Computed values

| Crystal | Space group | Theory | Remark | Result | experiment |
|---|---|---|---|---|---|
| tetragonal Co2PdFe4 | I4mm | DFT-HSE06 | doubtful: it includes the strain energy of another functional's geometry | E_form -0.22 eV per atom | - |
| rhombohedral InGaZnO4(11-20)/tetragonal BaTe3(100) | - | r²SCAN+rVV10 | - | work of separation W_sep 0.66 J/m²; shortest interatomic distance across the interface 2.46 Å; interface dipole Δ -0.57 eV | - |
| monoclinic RbFe3P3O8F6 | C2/c | DFT-HSE06 | - | theoretical bandgap 3.83 eV | - |
| tetragonal YMg3Pt12 | P4/mmm | DFT-r2SCAN | - | main component Vzz of the EFG tensor at Y -0.32 ×10²¹ V/m²; (Vxx − Vyy)/Vzz at the Y site 0.00 | - |
| cubic EuRh3C | Pm-3m | DFT-r2SCAN | - | C 2p PDOS per atom integrated over occupied states 3.1; C 2p-band center vs. EF (occupied states) -5.42 eV | - |
| trigonal PtSn4 | P3121 | DFT-HSE06 | - | mean atomic volume 24.0 Å3/atom | PtSn4 (Ccce): volume 23.39 Å³/atom (diffraction) |
| cubic Cs2NiGeBr6 | Fm-3m | r²SCAN+U+rVV10 shifted to the HSE06 gap | - | n(0) 2.24; optical permittivity ε_opt 5.00; index of refraction at 589 nm 2.56; direct absorption onset at α = 1 μm⁻¹ 2.38 eV; theoretical offset of the absorption onset above the band gap 0.18 eV; direct absorption onset at α = 10 μm⁻¹ 2.49 eV | - |
| tetragonal CsRbIn2Cl8 | I-4 | r²SCAN+rVV10 | - | E_form -1.76 eV per atom | - |